When NaBe2F5 (C2) is calculated with HSE06, the theoretical E_g is 9.12 eV.
As measured, MgSe (zincblende, F-43m) has a band gap of 4.0 eV. We ran HSE06 on wurtzite MgSe (P63mc) and found that its theoretical E_g is 3.69 eV.
When Rb3NbO4 (I-42m) ((100) plane strained biaxially by +4.5%, remaining dimensions unchanged) is calculated with HSE06, the theoretical E_g is 4.39 eV.
We ran r2SCAN on Mg3MnTe4 (P-4m2) and found that its theoretical E_g is 2.61 eV.
We ran HSE06 on Mo2Si (I4/mcm) (shear strain of +3.6% between the [100] and [001] directions) and found that its theoretical E_g is 0.00 eV.
When PbO (Pbcm) is measured, the band gap is 2.8 eV (massicot (β), approximate value). We ran G0W0 with spin-orbit coupling on beta-PbO and found that its theoretical E_g is 3.06 eV.
When LaRu2Ga3 (P6/mmm) is calculated with r2SCAN, the theoretical E_g is 0.00 eV.
Experiment gives unstrained BN (P-6m2) an optical gap of 6.04 eV (deep-UV cryogenic micro-photoluminescence of the exciton). We ran rev-vdW-DF2 on BN (P-6m2) (-4.5% uniaxial strain along [1-100], other dimensions held) and found that its theoretical E_g is 4.32 eV.
When SrZrF6 (Cmme) is calculated with HSE06, the theoretical E_g is 8.72 eV.
When a sheet of Mn2GeBr6 (C2/m) (2 layers) is calculated with HSE06, the theoretical E_g is 3.73 eV.
When La2MgN2Cl2 (I4/mmm) is calculated with r2SCAN, the theoretical E_g is 0.95 eV.
When Pd3PtNi6 (Pm) (Pm configuration, 18% heteroatomic pairs) is calculated with r2SCAN, the theoretical E_g is 0.00 eV.
We ran WC on TaAg (C2/m) and found that its theoretical E_g is 0.00 eV.
We ran HSE06 on TlMnH2Cl8 (C2/m) and found that its theoretical E_g is 2.19 eV.
When WTeO6 (P21/c) is calculated with HSE06, the theoretical E_g is 3.34 eV.
When 2H-GdI2 is calculated with HSE06, the theoretical E_g is 1.03 eV.
When CaY3CuAu3GaSi3 (P63/mmc) is calculated with r2SCAN, the theoretical E_g is 0.00 eV.
We ran HSE06 on Na2(O2)Br (C2/c) and found that its theoretical E_g is 2.62 eV.
We ran rev-vdW-DF2 on Pd5SnSe2 (I4/mmm) ((001) plane strained biaxially by +3%, remaining dimensions unchanged) and found that its theoretical E_g is 0.00 eV.
We ran HSE06 on Ca3Ag2 (P4/mbm) and found that its theoretical E_g is 0.00 eV.
We ran r2SCAN+U on BaNiTiO4 (I4/mmm) and found that its theoretical E_g is 0.07 eV.
When Cs3Sb2Br6Cl3 (P-3m1) is calculated with r2SCAN+rVV10, the theoretical E_g is 2.14 eV.
When MgRuO4 (P2/c) is calculated with HSE06, the theoretical E_g is 1.37 eV.
We ran HSE06 on Sr3Cu2RhO9 (P-3m1) and found that its theoretical E_g is 1.02 eV.
We ran HSE06 on CoPdSi (P4/nmm) and found that its theoretical E_g is 0.00 eV.
When KLi3S2 (R-3m) is calculated with r2SCAN-L, the theoretical E_g is 3.77 eV.
We ran N12-SX on GaBrCl2 (P1) and found that its theoretical E_g is 4.42 eV.
We ran PBEsol+DMFT on Ni3O8 (R-3) and found that its theoretical E_g is 0.00 eV.
We ran HSE06+D3 on N3Cl (Cmc21) (external pressure of 4 GPa) and found that its theoretical E_g is 3.54 eV.
When Cu4AuSb (F-43m) is calculated with HSE06, the theoretical E_g is 0.00 eV.
We ran HSE06 on Ba4As2IBr (P2/m) and found that its theoretical E_g is 1.73 eV.
We ran r2SCAN+rVV10 on RaZn2As2 (I4/mmm) and found that its theoretical E_g is 0.10 eV.